Calculations on hexagonal LaY₂Al₆ (space group P6/mmm, No. 191) with DFT-r2SCAN yield an electron occupation of the 3p subshell per aluminum atom of 2.2 and a band center ε_3p − EF of occupied Al states of -2.62 eV.

Calculations on K2Co(H2P2O7)2·2H2O (space group P-1) with DFT-HSE06 yield a computed bandgap energy of 5.1 eV.

With DFT-r2SCAN, we obtain for 193Ir Mössbauer spectroscopy of monoclinic RuIrSi₂ (space group Cm, No. 8) an isomeric shift of iridium referred to Ir metal of -0.51 mm/s.

Calculations on monoclinic TiGeSi (space group C2/c, No. 15) with DFT-r2SCAN yield a root-mean-square displacement of Ti along one axis at 0 K of 0.039 angstrom, a root-mean-square displacement of Ge along one axis at 0 K of 0.039 angstrom and a root-mean-square displacement of Si along one axis at 0 K of 0.050 angstrom.

Calculations on triclinic AgCuF₃ (space group P1̄, No. 2) with DFT-r2SCAN yield an average electron effective mass of 7.10 m_e.

Calculations on orthorhombic SrAg₂SiSe₄ (space group I222, No. 23) with r2SCAN+SOC (remark: The undoped crystal's own electrons and holes change the coefficient by 10 μV/K or more up to 10¹⁸ per cm³ at 900 K, and the second set's often at heavier doping and lower temperature too. Those values hang on the gap, and on giving electrons and holes the same relaxation time. r2SCAN usually makes a gap too narrow. HSE06 gives these bands a gap of 0.97 eV) yield a ni at 300 K of 1.3e+14 cm^-3, a ni at 600 K of 6.8e+16 cm^-3 and a ni at 900 K of 7.5e+17 cm^-3.

Calculations on cubic MoMnIrSi (space group F4̄3m, No. 216) with DFT-r2SCAN yield an electron occupation of the 3p subshell per silicon atom of 2.9 and a band center ε_3p − EF of occupied Si states of -4.86 eV.

With DFT-r2SCAN, we obtain for monoclinic BaCu(SeO₃)₂ (space group P2₁/c, No. 14) an elastic stiffness constant C11 of 47.4 GPa, an elastic stiffness constant C12 of 27.7 GPa, an elastic stiffness constant C13 of 28.4 GPa, an elastic stiffness constant C22 of 63.4 GPa, an elastic stiffness constant C23 of 26.9 GPa and an elastic stiffness constant C33 of 85.4 GPa.

With DFT-HSE06, we obtain for monoclinic CaV₄O₈ (space group Cm, No. 8) a computed bandgap energy of 1.3 eV.

Calculations on a cubic YN(100)/tetragonal Si₃Ge(110) [diamond structure (100)] stack with r2SCAN+rVV10 with HSE06 band edges yield a VBO (YN relative to Si₃Ge) of -1.14 eV and a CBO (YN relative to Si₃Ge) of -0.90 eV.

With DFT-r2SCAN, we obtain for orthorhombic YVCo₂Sb₂ (space group Pmn2₁, No. 31) a mean atomic volume of 18 Å³/atom.

Calculations on La8Ni2Rh (space group C2/m) with DFT-r2SCAN yield an ωp of 2.22 eV, a root mean square (RMS) electron velocity on the Fermi surface of 2.63 ×10⁵ m/s, a ρ0λ product of 28.0 ×10⁻¹⁶ Ω m², a minimum unscreened plasma frequency of 1.94 eV, a plasma frequency along the direction where it is highest of 2.44 eV and a resistivity scaling figure of merit ρλ for the best axis of 24.0 ×10⁻¹⁶ Ω m².

Calculations on tetragonal Pt₂CuAl (space group P4/mmm, No. 123) with DFT-r2SCAN yield a ρ of 14.51 g/cm^3, a decomposition energy (negative if stable) of 12 meV atom⁻¹, an atomisation energy per atom of 5.46 eV/atom and a density of states at the Fermi energy of 0.18 per eV per atom.

With r2SCAN+rVV10, we obtain for amorphous aluminum lanthanum magnesium oxynitride (La/(Al+La+Mg) = 0.23, Mg/(Al+La+Mg) = 0.22, N/(N+O) = 0.07) (remark: a learned potential made the glass; this method failed its lab check; its conductivities tend to be low) an Allen–Feldman (AF) thermal conductivity at T = 300 K of 0.992 W m⁻¹ K⁻¹ and a thermal diffusivity coefficient at 300 K of 0.433 mm²/s.

Calculations on the W(110) [Im3̄m]/cubic ThGe(100) interface with r2SCAN+rVV10 yield an interface separation energy of 3.40 J/m², a shortest distance across the interface of 2.55 angstrom and a contact potential difference Φ(W) − Φ(ThGe) of 1.09 eV.

With r2SCAN+U, we obtain for 4H-BaMnO₃ a root-mean-square displacement of barium along the c axis at 298 K of 0.090 angstrom, a √⟨u_⊥c²⟩ of Ba at 298 K of 0.070 angstrom, a root-mean-square displacement of manganese along the c axis at 298 K of 0.052 angstrom, a √⟨u_⊥c²⟩ of Mn at 298 K of 0.057 angstrom, a root-mean-square displacement of oxygen along the c axis at 298 K of 0.073 angstrom and a √⟨u_⊥c²⟩ of O at 298 K of 0.076 angstrom.

Calculations on monoclinic Ti₄W₂Al₃C₃ (space group C2/c, No. 15) with DFT-r2SCAN yield an E_form of -0.6 eV/atom.

With r2SCAN+U, we obtain for tetragonal Bi₂CuO₄ (space group I4cm, No. 108) an E_form of -1.1 eV/atom.

Calculations on tetragonal Sr₂GaBi₅ (space group I4mm, No. 107) with r2SCAN+rVV10 yield an average Bader volume of Sr of 20.1 Å^3, an average Bader volume of Ga of 27.9 Å^3 and an average Bader volume of Bi of 35.9 Å^3.

With optB86b-vdW, we obtain for Cu3Au-type ScPt₃ an E_form of -1.1 eV/atom. In the lab, ScPt3 (Pm-3m) shows a formation enthalpy of -380 kJ/mol.

Calculations on monoclinic Ba₄RuAu (space group C2/m, No. 12) with DFT-r2SCAN yield a ρ of 5.269 g/cm^3, a mean nearest-neighbour distance of 3.037 angstrom, an a-axis length of 14.63 angstrom, a lattice constant b of 4.692 angstrom, a c-axis length of 7.993 angstrom and a ∠(a, c) of the conventional cell of 103.2 °.

With r2SCAN shifted to the HSE06 gap, we obtain for tetragonal NdMnPO (space group P4/nmm, No. 129) a static index of refraction (electronic only) of 2.90, a high-frequency dielectric constant ε∞ of 8.41, a refractive index n (λ = 589 nm) of 3.44, a birefringence Δn at long wavelengths of 0.390, an optical anisotropy Δn (589 nm) of 0.655 and a threshold energy for direct absorption of 1 per micrometer of 1.86 eV.

Calculations on the tetragonal TiAl(001)/cubic PbSe(100) contact with r2SCAN+rVV10 with HSE06 band edges (remark: this method failed a lab check: a barrier's change between two metals on one substrate) yield a p-SBH of 0.139 eV.

Calculations on orthorhombic NiP₃O₉ (space group P2₁2₁2₁, No. 19) with r2SCAN+U yield an E_form of -2.1 eV/atom.